First-principles data

r2SCAN run on CaRu2C2 (space group #139) finished: field gradient Vzz (Ca) = -2.72 ×10²¹ V/m², field gradient's asymmetry (Ca) = 0.00, quadrupole coupling size (Ca) = 2.68 MHz, highest NQR line (Ca) = 0.574 MHz, field gradient Vzz (Ru) = 11.8 ×10²¹ V/m², field gradient's asymmetry (Ru) = 0.00
PBEsol run on ordered HfGe0.5Si0.5O4 (space group #82), +1.5% (001) biaxial strain finished: volume = 10.1 Å³ per atom
HSE06+D3 run on C2HgN2O2 (space group Cmce), at 4.5 GPa finished: calculated smallest direct gap = 4.881 eV [measured: C2HgN2O2 (Cmce) at ambient pressure: optical gap 4.4 eV (optical measurement)]
r2SCAN+rVV10 run on WO2F2 (space group #63) finished: electron mass (along b) = 0.59 m_e, electron mass (along a) = 1.2 m_e
r2SCAN run on TaSn (space group #83) finished: density = 12.46 g/cm³, energy above competing phases = 269 meV/atom, cohesive energy = 5.40 eV/atom, states at Fermi level = 0.45 per eV per atom
r2SCAN+rVV10 run on triclinic CaGe2O5(10-1) covered by cubic LaAlO3(110) finished: work of separation = 2.00 J/m², shortest distance across = 1.90 Å, interface dipole = 1.77 eV
r2SCAN shifted to the HSE06 gap run on BiZrSbO6 (space group #163) finished: onset of direct absorption at 1 per μm = 3.88 eV, calculated onset above band gap = 0.46 eV, onset of direct absorption at 10 per μm = 4.78 eV, direct absorption at 589 nm = 0.00 per μm, efficiency of an ideal solar cell 0.5 μm thick by direct absorption = 0.7 %
r2SCAN+U run on ZnNi9O10 (space group #2), T/K = 600 finished: lattice thermal conductivity within one 100 nm grain (a) = 6.9 W/(m K), lattice thermal conductivity within one 100 nm grain (b) = 6.8 W/(m K), lattice thermal conductivity within one 100 nm grain (c) = 6.6 W/(m K)
r2SCAN+rVV10 run on amorphous InAsSe (atomic ratio In:As:Se = 17:29:54) (remark: a learned potential made the glass; this method failed its lab check; its conductivities tend to be low) finished: Allen-Feldman thermal conductivity at 300 K = 0.166 W/(m K), thermal diffusivity at 300 K = 0.118 mm²/s
r2SCAN+SOC run on FeCo2Pt6 (space group #69) finished: spin magnetisation = 0.84 T
r2SCAN run on CuBr2 (space group #12) (remark: doubtful: it includes the strain energy of another functional's geometry) finished: energy of formation = -0.52 eV per atom [measured: formation enthalpy -141.8 kJ/mol (298.15 K)]
r2SCAN run on CaCuSi4O10 (space group P4/ncc) finished: hole mass (in the ab plane) = 13 m_e
r2SCAN run on Ti3Co4Al (space group P4/mmm) (remark: metallic, and in good metals electrons carry most of the heat) finished: bulk over shear modulus = 1.66, longitudinal sound speed = 6.81 km/s, transverse sound speed = 3.93 km/s, mean sound speed = 4.37 km/s, Debye temperature = 555 K, minimum lattice thermal conductivity = 1.5 W/(m K)
Tersoff (force field) run on GeSi3 (space group P2/m), -1% biaxial strain in the (010) plane finished: lowest optical phonon at the zone centre (negative if imaginary) = 132.5 cm⁻¹
r2SCAN with HSE06 band edges run on Y2Hf2O5Se2 (space group I4/mmm), N on O's site, site 8g at 0 0.5 0.1 (remark: further charges may be stable) finished: unpaired electrons (charge 0) = 1, unpaired electrons (charge -1) = 0.00
r2SCAN+U run on FeSnWO6 (space group #15) finished: electron mass (at 19° from [101]) = 1.1 m_e, electron mass (at 12° from [10−1]) = 2.0 m_e, electron mass (along b) = 2.3 m_e
r2SCAN+U run on MnScWO6 (space group #102) finished: calculated least direct gap = 1.38 eV, calculated band gap with spin-orbit coupling = 1.31 eV
r2SCAN run on ordered MgGeAs1.5P0.5 (space group #5), T/K = 300 finished: lattice thermal conductivity (a) = 15 W/(m K), lattice thermal conductivity (b) = 14 W/(m K), lattice thermal conductivity (c) = 14 W/(m K)
r2SCAN run on Zr2NbGe2 (space group #127) finished: density = 7.55 g/cm³, energy above competing phases = 17 meV/atom, cohesive energy = 5.95 eV/atom, states at Fermi level = 0.38 per eV per atom
r2SCAN run on Ca2Ni15Zn2 (space group #166) finished: states at the Fermi level per eV per atom of its element (Ca 3d) = 0.16, states at the Fermi level per eV per atom of its element (Ni 3d) = 1.09, states at the Fermi level per eV per atom of its element (Zn 3d) = 0.013
HSE06+SOC run on NaCuZrS3 (space group #63), conduction electrons finished: Seebeck coefficient at 300 K (doping 1e+18 per cm³) = -549 μV/K, Seebeck coefficient at 300 K (doping 1e+19 per cm³) = -355 μV/K, Seebeck coefficient at 300 K (doping 1e+20 per cm³) = -188 μV/K, Seebeck coefficient at 300 K (doping 1e+21 per cm³) = -65 μV/K
r2SCAN+rVV10 run on BaAgPuS3 (space group Cmcm) finished: magnetisation = 0.39 T
r2SCAN run on VCoB3 (space group #63), (010) face, Co-terminated, with B beneath finished: surface energy = 2.73 J/m²
r2SCAN run on La3CuSnS7 (space group #173) finished: nearest neighbours (Cu–S) = 2.25 Å, nearest neighbours (Sn–S) = 2.36 Å, nearest neighbours (La–S) = 2.85 Å